Calculated properties

Task: estimate the DFT-r2SCAN result for PdPt4Au4 in I4/mmm.
Answer: energy above the convex hull 68 meV/atom, cohesive energy E_c 4.48 eV atom⁻¹, DOS at the Fermi level 0.81 per eV per atom, band-structure Sommerfeld coefficient γ_band 17.19 mJ/(mol K²), crystallographic density D_x 19.1 g/cm³ and ΔH_f (incl. SOC) 0.011 eV atom⁻¹

Task: estimate the DFT-r2SCAN result for Ge4MgNi3Y2 in P-4m2.
Answer: energy above the convex hull 33 meV/atom, cohesive energy E_c 4.60 eV atom⁻¹, DOS at the Fermi level 0.36 per eV per atom, band-structure Sommerfeld coefficient γ_band 8.5 mJ/(mol K²) and crystallographic density D_x 6.61 g/cm³

Task: estimate the DFT-r2SCAN result for La2YS3 in I4/mmm.
Answer: energy above the convex hull 30 meV/atom, cohesive energy E_c 5.83 eV atom⁻¹, DOS at the Fermi level 0.54 per eV per atom, band-structure Sommerfeld coefficient γ_band 7.62 mJ/(mol K²) and crystallographic density D_x 5.32 g/cm³

Q: What does DFT-r2SCAN give for EuZr4S8 in R-3m?
A: The energy above the convex hull is 0.0 meV/atom, the cohesive energy E_c is 5.68 eV atom⁻¹, the DOS at the Fermi level is 0.38 per eV per atom, the band-structure Sommerfeld coefficient γ_band is 11.6 mJ/(mol K²) and the crystallographic density D_x is 4.07 g/cm³.

Q: What does DFT-r2SCAN give for HfIn2 in Cmcm?
A: The energy above the convex hull is 75 meV/atom, the cohesive energy E_c is 3.90 eV atom⁻¹, the DOS at the Fermi level is 0.58 per eV per atom, the band-structure Sommerfeld coefficient γ_band is 4.08 mJ/(mol K²), the crystallographic density D_x is 10.18 g/cm³ and the ΔH_f (incl. SOC) is -0.182 eV atom⁻¹.

Q: What does DFT-r2SCAN give for CaFe5Si3 in Cmcm?
A: The energy above the convex hull is 68 meV/atom, the cohesive energy E_c is 4.62 eV atom⁻¹, the DOS at the Fermi level is 0.49 per eV per atom, the band-structure Sommerfeld coefficient γ_band is 10.44 mJ/(mol K²) and the crystallographic density D_x is 5.12 g/cm³.

Q: What does DFT-r2SCAN give for Ti2Pd9Te in P4/mmm?
A: The energy above the convex hull is 31 meV/atom, the cohesive energy E_c is 4.56 eV atom⁻¹, the DOS at the Fermi level is 0.50 per eV per atom, the band-structure Sommerfeld coefficient γ_band is 14.0 mJ/(mol K²), the crystallographic density D_x is 10.54 g/cm³ and the ΔH_f (incl. SOC) is -0.506 eV atom⁻¹.

Q: What does DFT-r2SCAN give for In4Sn4Sr in P42/nmc?
A: The energy above the convex hull is 131 meV/atom, the cohesive energy E_c is 2.81 eV atom⁻¹, the DOS at the Fermi level is 0.18 per eV per atom, the band-structure Sommerfeld coefficient γ_band is 3.78 mJ/(mol K²), the crystallographic density D_x is 6.34 g/cm³ and the ΔH_f (incl. SOC) is -0.096 eV atom⁻¹.

Q: What does DFT-r2SCAN give for Rh3Ta4 in P6/mmm?
A: The energy above the convex hull is 66 meV/atom, the cohesive energy E_c is 7.29 eV atom⁻¹, the DOS at the Fermi level is 0.67 per eV per atom, the band-structure Sommerfeld coefficient γ_band is 10.99 mJ/(mol K²), the crystallographic density D_x is 15.16 g/cm³ and the ΔH_f (incl. SOC) is -0.416 eV atom⁻¹.

Task: estimate the DFT-r2SCAN result for GaPd4Sc5 in P4/mmm.
Answer: energy above the convex hull 2 meV/atom, cohesive energy E_c 4.80 eV atom⁻¹, DOS at the Fermi level 0.60 per eV per atom, band-structure Sommerfeld coefficient γ_band 14.2 mJ/(mol K²) and crystallographic density D_x 6.63 g/cm³

Q: What does DFT-r2SCAN give for AuGdMg in P-62m?
A: The energy above the convex hull is 0.0 meV/atom, the cohesive energy E_c is 3.74 eV atom⁻¹, the DOS at the Fermi level is 0.69 per eV per atom, the band-structure Sommerfeld coefficient γ_band is 4.83 mJ/(mol K²), the crystallographic density D_x is 9.08 g/cm³ and the ΔH_f (incl. SOC) is -0.723 eV atom⁻¹.

Q: What does DFT-r2SCAN give for MnRu4V3 in Pmmm?
A: The energy above the convex hull is 26 meV/atom, the cohesive energy E_c is 5.62 eV atom⁻¹, the DOS at the Fermi level is 0.68 per eV per atom, the band-structure Sommerfeld coefficient γ_band is 12.72 mJ/(mol K²) and the crystallographic density D_x is 9.46 g/cm³.

Task: estimate the r2SCAN+rVV10 result for Te3YZr in C2/m.
Answer: energy above the convex hull 93 meV/atom, cohesive energy E_c 4.86 eV atom⁻¹, DOS at the Fermi level 0.50 per eV per atom, band-structure Sommerfeld coefficient γ_band 5.85 mJ/(mol K²), crystallographic density D_x 6.05 g/cm³ and ΔH_f (incl. SOC) -1.281 eV atom⁻¹

Task: estimate the DFT-r2SCAN result for Au5Li3 in Cmmm.
Answer: energy above the convex hull 0.0 meV/atom, cohesive energy E_c 3.19 eV atom⁻¹, DOS at the Fermi level 0.23 per eV per atom, band-structure Sommerfeld coefficient γ_band 4.32 mJ/(mol K²), crystallographic density D_x 13.32 g/cm³ and ΔH_f (incl. SOC) -0.458 eV atom⁻¹

Task: estimate the DFT-r2SCAN result for Ga2HfIr3 in P4/mmm.
Answer: energy above the convex hull 86 meV/atom, cohesive energy E_c 6.25 eV atom⁻¹, DOS at the Fermi level 0.22 per eV per atom, band-structure Sommerfeld coefficient γ_band 3.18 mJ/(mol K²), crystallographic density D_x 16.6 g/cm³ and ΔH_f (incl. SOC) -0.661 eV atom⁻¹

Q: What does DFT-r2SCAN give for NPtV3 in Pmmm?
A: The energy above the convex hull is 83 meV/atom, the cohesive energy E_c is 5.74 eV atom⁻¹, the DOS at the Fermi level is 0.49 per eV per atom, the band-structure Sommerfeld coefficient γ_band is 5.80 mJ/(mol K²), the crystallographic density D_x is 9.95 g/cm³ and the ΔH_f (incl. SOC) is -0.847 eV atom⁻¹.

Q: What does DFT-r2SCAN give for CNbPTi in P63mc?
A: The energy above the convex hull is 0.0 meV/atom, the cohesive energy E_c is 6.58 eV atom⁻¹, the DOS at the Fermi level is 0.20 per eV per atom, the band-structure Sommerfeld coefficient γ_band is 1.88 mJ/(mol K²) and the crystallographic density D_x is 5.83 g/cm³.

Task: estimate the DFT-r2SCAN result for Ge2Pt2Th in P4/nmm.
Answer: energy above the convex hull 0.0 meV/atom, cohesive energy E_c 6.00 eV atom⁻¹, DOS at the Fermi level 0.34 per eV per atom, band-structure Sommerfeld coefficient γ_band 4.05 mJ/(mol K²), crystallographic density D_x 13.38 g/cm³ and ΔH_f (incl. SOC) -0.973 eV atom⁻¹

Q: What does DFT-r2SCAN give for BaRh3Sn2 in P6/mmm?
A: The energy above the convex hull is 0.0 meV/atom, the cohesive energy E_c is 4.74 eV atom⁻¹, the DOS at the Fermi level is 0.35 per eV per atom, the band-structure Sommerfeld coefficient γ_band is 4.92 mJ/(mol K²), the crystallographic density D_x is 8.98 g/cm³ and the ΔH_f (incl. SOC) is -0.587 eV atom⁻¹.

Task: estimate the DFT-r2SCAN result for C2Nb2Ta in Immm.
Answer: energy above the convex hull 42 meV/atom, cohesive energy E_c 7.85 eV atom⁻¹, DOS at the Fermi level 0.34 per eV per atom, band-structure Sommerfeld coefficient γ_band 4.00 mJ/(mol K²), crystallographic density D_x 9.94 g/cm³ and ΔH_f (incl. SOC) -0.643 eV atom⁻¹

Q: What does DFT-r2SCAN give for Sc6CrS8 in I4/mmm?
A: The energy above the convex hull is 68 meV/atom, the cohesive energy E_c is 5.42 eV atom⁻¹, the DOS at the Fermi level is 0.33 per eV per atom, the band-structure Sommerfeld coefficient γ_band is 11.6 mJ/(mol K²) and the crystallographic density D_x is 3.45 g/cm³.

Task: estimate the r2SCAN+rVV10 result for Br7FPu3 in Cm.
Answer: energy above the convex hull 116 meV/atom, cohesive energy E_c 4.13 eV atom⁻¹, DOS at the Fermi level 0.72 per eV per atom, band-structure Sommerfeld coefficient γ_band 18.8 mJ/(mol K²) and crystallographic density D_x 5.77 g/cm³

Q: What does DFT-r2SCAN give for CuMg3Zn8 in R3m?
A: The energy above the convex hull is 54 meV/atom, the cohesive energy E_c is 1.83 eV atom⁻¹, the DOS at the Fermi level is 0.22 per eV per atom, the band-structure Sommerfeld coefficient γ_band is 6.4 mJ/(mol K²) and the crystallographic density D_x is 5.95 g/cm³.

Q: What does DFT-r2SCAN give for AlRhU in P-62m?
A: The energy above the convex hull is 85 meV/atom, the cohesive energy E_c is 5.53 eV atom⁻¹, the DOS at the Fermi level is 0.77 per eV per atom, the band-structure Sommerfeld coefficient γ_band is 5.46 mJ/(mol K²), the crystallographic density D_x is 10.78 g/cm³ and the ΔH_f (incl. SOC) is -0.724 eV atom⁻¹.
In the lab, it shows a Sommerfeld coefficient of 60 mJ/(mol K²).

Task: estimate the DFT-r2SCAN result for SrCuZn11 in C2/m.
Answer: energy above the convex hull 74 meV/atom, cohesive energy E_c 1.83 eV atom⁻¹, DOS at the Fermi level 0.31 per eV per atom, band-structure Sommerfeld coefficient γ_band 9.4 mJ/(mol K²) and crystallographic density D_x 7.13 g/cm³

Q: What does DFT-r2SCAN give for ScMgCuAg in F-43m?
A: The energy above the convex hull is 32 meV/atom, the cohesive energy E_c is 3.33 eV atom⁻¹, the DOS at the Fermi level is 0.59 per eV per atom, the band-structure Sommerfeld coefficient γ_band is 5.60 mJ/(mol K²) and the crystallographic density D_x is 5.71 g/cm³.

Task: estimate the DFT-r2SCAN result for Ta4ZnGe in P4/mcc.
Answer: energy above the convex hull 56 meV/atom, cohesive energy E_c 6.41 eV atom⁻¹, DOS at the Fermi level 0.53 per eV per atom, band-structure Sommerfeld coefficient γ_band 7.44 mJ/(mol K²), crystallographic density D_x 14.38 g/cm³ and ΔH_f (incl. SOC) -0.219 eV atom⁻¹

Q: What does DFT-r2SCAN give for Au4Cu3Mn in Pmma?
A: The energy above the convex hull is 20 meV/atom, the cohesive energy E_c is 3.70 eV atom⁻¹, the DOS at the Fermi level is 0.28 per eV per atom, the band-structure Sommerfeld coefficient γ_band is 5.28 mJ/(mol K²), the crystallographic density D_x is 14.31 g/cm³ and the ΔH_f (incl. SOC) is -0.138 eV atom⁻¹.

Task: estimate the DFT-r2SCAN result for YSc3Zn8 in P3m1.
Answer: energy above the convex hull 47 meV/atom, cohesive energy E_c 2.71 eV atom⁻¹, DOS at the Fermi level 0.71 per eV per atom, band-structure Sommerfeld coefficient γ_band 20.2 mJ/(mol K²) and crystallographic density D_x 6.04 g/cm³

Task: estimate the DFT-r2SCAN result for Ag3Br2F6Ti in C2/m.
Answer: energy above the convex hull 13 meV/atom, cohesive energy E_c 3.79 eV atom⁻¹, DOS at the Fermi level 0.41 per eV per atom, band-structure Sommerfeld coefficient γ_band 11.6 mJ/(mol K²) and crystallographic density D_x 5.18 g/cm³

Q: What does DFT-r2SCAN give for SrPt5Si3 in Cmcm?
A: The energy above the convex hull is 10 meV/atom, the cohesive energy E_c is 5.80 eV atom⁻¹, the DOS at the Fermi level is 0.33 per eV per atom, the band-structure Sommerfeld coefficient γ_band is 7.02 mJ/(mol K²), the crystallographic density D_x is 12.15 g/cm³ and the ΔH_f (incl. SOC) is -0.858 eV atom⁻¹.

Task: estimate the DFT-r2SCAN result for La3Ni2Zn9 in Immm.
Answer: energy above the convex hull 61 meV/atom, cohesive energy E_c 2.78 eV atom⁻¹, DOS at the Fermi level 0.54 per eV per atom, band-structure Sommerfeld coefficient γ_band 17.6 mJ/(mol K²) and crystallographic density D_x 7.22 g/cm³